Computed values

r2SCAN+rVV10 predicts that monoclinic TaPO$_2$N$_2$ [Cc] has a calculated electronic band gap of 1.96 eV.

PBEsol+DMFT at 600 K with a fixed double counting predicts that Co3SnN [Pm-3m] (double counting: fixed, kelvin: 600) has a magnetic-ion contribution to the states at the poorer edge of the DMFT gap (0 if there is no gap or a wide band sets it) of 0.0 % and an average long-lived magnetic moment of the Co atoms from DMFT of 0.4 μ_B.

PET-OMAD-S (machine-learned potential) predicts that BAl2P2As [I-4m2] has a heat of formation of -0.24 eV per atom.

In experiments on BiMnO3 (monoclinic distorted perovskite, C2/c), the band gap is 0.9 eV (powder, soft X-ray emission and absorption). PBEsol+DMFT at 600 K, paramagnetic predicts that monoclinic BiMnO$_3$ [Cc] (double counting: following, kelvin: 600) has a DMFT band gap in the paramagnetic phase of 0.5 eV, a largest PM-state long-lived site magnetic moment along one axis calculated with DMFT of 3.9 μ_B and a largest DMFT instantaneous on-site magnetic moment (z component) of 3.98 μ_B.

WC gives cubic RuWMo$_2$ [Fm-3m] (on the lattice of NbWMo2) a calculated electronic band gap of 0.00 eV.

r2SCAN+U predicts that monoclinic Ca$_2$HfVO$_6$ [P2$_1$/c] has a volume of 11.7 A^3/atom.

r²SCAN gives rock-salt YS [Fm-3m] (+1.6% biaxial strain in the (001) plane, other dimensions held) a basal-plane ρλ of 10.45 10⁻¹⁶ Ω m², a ρλ figure of merit for c-axis transport of 9.742 10⁻¹⁶ Ω m², a strain energy E$_s$ of 8.729 meV/atom and a mean in-plane stress σ$_∥$ (positive = tensile) of 3.903 GPa.

r2SCAN+rVV10 gives the (0001) surface plane of trigonal Li$_2$TiCl$_6$ [P-31m] a surface formation energy of 0.10 J/m^2.

PBEsol with the coupling to phonons gives hexagonal BaPdHg [P-6m2] an electronic heat capacity coefficient γ$_{el}$ of 3.78 mJ/(mol K²).

r²SCAN gives rhombohedral Li$_2$Mg$_2$In [R-3m] a spectral width of the hyperbolic region of 0.00 eV, a chroma of 7, a color coordinate L* of 86, an a* (CIE 1976 L*a*b*) of -4, a CIELAB b* of -6 and a lowest principal plasma energy of 4.79 eV.

As measured, unstrained Pt (Fm-3m) has a plasma energy of 5.15 eV (Drude fit by eye to infrared optical constants). LDA gives Pt (+4.5% uniaxial strain along [110]) an average DOS within approximately ±0.2 eV of the Fermi level of 1.611 states/eV per atom, a mean magnitude of the group velocity on the Fermi surface of 4.632 10⁵ m/s, an orientationally averaged unscreened plasma frequency of 9.176 eV, a product of resistivity and electron mean free path, averaged over directions of 3.553 10⁻¹⁶ Ω m², a strain energy E$_s$ of 10.69 meV/atom and an axial stress under uniaxial loading (tensile positive) of 3.810 GPa.

PBE gives C54-TiSi$_2$ a magnetic moment of 0.00 μB/atom.